Simulation summary

## Hf2Ni3Si4 (P-3m1)
N12 results
formation energy per atom: -0.49 eV/atom

## tetragonal AlHf$_2$Pd$_9$ (#123)
r2SCAN results
formation energy per atom: -0.81 eV/atom

## tetragonal CoF$_4$Rb$_2$ (#139)
r²SCAN+U results
formation energy per atom: -2.76 eV/atom

## tetragonal FeGeO$_6$Sb (#102)
r²SCAN+U results
formation energy per atom: -1.76 eV/atom

## Ti2Ni2GaSb (I-42d)
r2SCAN results
formation energy per atom: -0.65 eV/atom

## cubic Nb$_3$Pd (#223)
PBEsol results
formation energy per atom: -0.17 eV/atom

## orthorhombic FeNaO$_2$ (#33)
RPBE results
formation energy per atom: -1.45 eV/atom
observed: formation enthalpy -698.3 kJ/mol (orthorhombic, 298 K)

## orthorhombic GeLaRhY (#38)
MS-B86bl results
formation energy per atom: -0.84 eV/atom

## orthorhombic ordered RbTe$_{0.5}$S$_{0.5}$ (#62)
r2SCAN results
formation energy per atom: -1.06 eV/atom

## rhombohedral O$_2$SiZn (#166)
r2SCAN results
formation energy per atom: -1.97 eV/atom

## cubic Ba$_8$O$_{24}$ScZr$_7$ (#221)
r²SCAN0 results
formation energy per atom: -3.56 eV/atom

## orthorhombic CsF$_6$TiV (#74)
r²SCAN+U results
formation energy per atom: -3.38 eV/atom

## hexagonal ordered In$_{0.5}$Al$_{0.5}$Sb (#186)
SCAN results
remark: doubtful: it includes the strain energy of another functional's geometry
formation energy per atom: 0.03 eV/atom

## rhombohedral Cs$_2$F$_{12}$Ga$_3$Li (#166)
r2SCAN results
formation energy per atom: -3.04 eV/atom

## Cs2LiAgCl4 (P4mm)
r²SCAN+rVV10 results
formation energy per atom: -1.87 eV/atom

## trigonal B$_2$GaNSb$_2$ (#156)
r2SCAN results
formation energy per atom: 0.15 eV/atom

## Pb2TeS (P4/mmm)
PBEsol results
formation energy per atom: -0.38 eV/atom

## hexagonal AgIn$_2$ (#194)
SOGGA results
remark: doubtful: it includes the strain energy of another functional's geometry
formation energy per atom: 0.01 eV/atom

## tetragonal InIr$_2$Ti$_2$ (#127)
MACE-MPA-0 (machine-learned potential) results
formation energy per atom: -0.68 eV/atom

## orthorhombic BaN$_4$Ti$_4$ (#65)
r2SCAN results
formation energy per atom: -1.48 eV/atom

## 1T-PtSe2 (P-3m1)
optB88-vdW results
formation energy per atom: -0.38 eV/atom

## Ca8AgPd3 (P422)
r2SCAN results
formation energy per atom: -0.43 eV/atom

## rhombohedral Ba$_4$LaO$_5$ (#166)
r2SCAN results
formation energy per atom: -2.83 eV/atom

## tetragonal Al$_6$IrLa (#123)
vdW-DF-cx results
remark: doubtful: it includes the strain energy of another functional's geometry
formation energy per atom: -0.54 eV/atom

## La3MgPt8 (R3m)
r2SCAN results
formation energy per atom: -1.07 eV/atom

## rhombohedral Ga$_5$N$_4$ (#166)
SevenNet-l3i5 (machine-learned potential) results
remark: doubtful: it includes the strain energy of another functional's geometry
formation energy per atom: 0.06 eV/atom

## L12 Al$_3$Sc
BEEF-vdW results
formation energy per atom: -0.46 eV/atom
observed: formation enthalpy -0.451 eV/atom (L12 ordered cubic, 300 K)

## Sc2MnRh5B2 (P4/mbm)
r2SCAN results
formation energy per atom: -0.86 eV/atom

## triclinic Br$_5$IInNa$_2$Sb (#1)
LDA results
remark: doubtful: it includes the strain energy of another functional's geometry
formation energy per atom: -1.17 eV/atom

## Cu4NiSi2S7 (P1)
r2SCAN results
formation energy per atom: -0.55 eV/atom

## tetragonal CaGeTe$_2$ (#123)
vdW-DF3-opt2 results
formation energy per atom: -0.87 eV/atom

## trigonal Co$_2$MnRh$_6$ (#162)
r2SCAN results
formation energy per atom: -0.03 eV/atom